First-principles data

WMoSe4, sheet, +1.5% uniaxial strain in its plane, at right angles to a shortest lattice vector
functional: GLLB-SC
theoretical direct band gap: 2.079 eV

rhombohedral InGaZnO₄ (11-20) (R3m), 8.4 Å thick
functional: r²SCAN
remark: doubtful: the cell's symmetry or starting geometry may have kept it from a lower structure
theoretical direct band gap: 2.047 eV
measured: bulk InGaZnO4 (R-3m): band gap 3.27 eV (powder, optical gap)

trigonal YAlN₂ (P3m1), +3% equibiaxial strain in (0001), other strain components zero
functional: HSE06@PBE
theoretical direct band gap: 3.040 eV

BiSbTe3, sheet, +3.2% biaxial strain in its plane
functional: HSE06@PBE
theoretical direct band gap: 1.350 eV

Cd2ZnS2Se (Imm2), (100) surface, 6.1 Å film
functional: PBEsol
theoretical direct band gap: 1.789 eV

rhombohedral ScAlN₂ (R3m)
functional: LAK
theoretical direct band gap: 3.825 eV

β-cristobalite SiO₂ (I-42d), -4.5% (110) biaxial strain
functional: r²SCAN
theoretical direct band gap: 6.852 eV
measured: unstrained SiO2 (P42/mnm): optical gap 8.75 eV (single crystal, 290 K, optical absorption threshold)

KLiTe (P4/nmm), +2% uniaxial strain along [001]
functional: GW (G0W0@PBE)
theoretical direct band gap: 3.853 eV